DFT results

We ran HSE06 on Ba2CuO2F2 (I4/mmm) and found that its lowest zone-center optical phonon frequency (negative if imaginary) is 81.60 cm-1. When the lithium copper zirconium sulfide Li2Cu2ZrS4 (C2/m, #12) is calculated with r2SCAN, the mean Bader atomic volume of lithium is 4.0 Å3, the mean Bader atomic volume of copper is 12.6 Å3, the mean Bader atomic volume of zirconium is 12.3 Å3 and the mean Bader atomic volume of sulfur is 27.1 Å3. When the bismuth tin selenide Bi2Sn3Se6 (R-3m, #166) is calculated with HSE06, the calculated Eg is 0.4 eV. We ran r2SCAN on Ta4Nb3Zn (P4/mmm) and found that its DOS at EF with SOC is 1.11 per eV per atom and its cohesive energy with SOC is 6.32 eV per atom. We ran r²SCAN+rVV10 with HSE06 band edges on trigonal Si3N4(10-10) on a GdScO3(100) substrate (remark: 4f levels left out) and found that its band offset VBM(Si3N4) − VBM(GdScO3) is 1.87 eV and its band offset CBM(Si3N4) − CBM(GdScO3) is 1.73 eV. When the scandium silicide ScSi2 (Cmcm, #63) is calculated with r2SCAN, the L* is 77, the color coordinate a* is 1, the b* value is 4 and the CIELAB chroma C* is 5. When the zirconium zinc oxide Zr3ZnO (Cmcm, #63) is calculated with r2SCAN, the SC gap is 0.20 meV, the spread in the pairing gap Δ is 30 %, the London length λL is 70 nm, the superconducting coherence length is 250 nm, the phonon-enhanced Sommerfeld coefficient is 11 mJ/(K² mol of formula units) and the total DOS at the Fermi level (both spins) is 0.60 per eV per atom. When SrLaCuRuO6 (Pc, #7) is calculated with r²SCAN shifted to the HSE06 gap, the calculated E_onset − Eg is 0.19 eV, the photon energy hν at the 10 per micron onset of direct absorption is 2.49 eV, the coefficient of direct absorption for 589 nm light is 0.00 per μm and the ideal solar cell efficiency for a 0.5 μm thick absorber with direct absorption only is 12.6 %. When Co (P63/mmc) is measured, the ordered moment is 1.71 μB (powder, for Co). We ran LDA on Co (Pm-3n, #223) and found that its near-Fermi-level density of states (DOS, window half-width ≈ 0.2 eV) is 1.191 states/eV per atom, its spin polarisation in the vicinity of the Fermi level is -72.57 % and its largest on-site spin moment is 1.660 μB. When a neutral O vacancy in Sm2O2Te (I4/mmm) (O-rich) is calculated with r2SCAN, the defect formation energy is 6.7 eV. When La2Pt3Zn5 intermetallic (Ibam, #72) is calculated with r2SCAN, the EFG tensor eigenvalue Vzz for La is 6.15 ×10²¹ V/m², the La NQCC (absolute value) is 30.6 MHz and the La NQR frequency ν_NQR (highest line) is 6.53 MHz. When the (010) surface of Pb4SnS2Se3 (Cm) (6.4 Å film) is calculated with HSE06, the surface electron affinity (EA) is 3.7 eV.